Simulation summary

We ran PBEsol with spin–orbit coupling on CaBi2 (Cmcm) and found that its superconducting gap is 0.12 meV, its London penetration depth is 74 nm, its coherence length is 650 nm, its Sommerfeld coefficient with phonon enhancement is 4.4 mJ/(K² mol of formula units), its states of both spins at Fermi level is 0.40 per eV per atom and its plasma energy is 3.3 eV. As measured, it has a Sommerfeld coefficient of 4.11 mJ/(mol K²) (after taking off 0.5 for impurity phases, from 0.9 to 1.8 K, from the heat capacity, on a single crystal). We ran r2SCAN meta-GGA on calcium diantimonide (CaSb2) (P21/m) and found that its superconducting gap is 0.16 meV, its gap spread is 140 %, its London penetration depth is 130 nm, its coherence length is 420 nm, its Sommerfeld coefficient with phonon enhancement is 1.8 mJ/(K² mol of formula units) and its states of both spins at Fermi level is 0.17 per eV per atom. In the lab, it shows a Sommerfeld coefficient of 1.779 mJ/(mol K²) (from 0.55 to 4 K, by heat capacity, on a single crystal).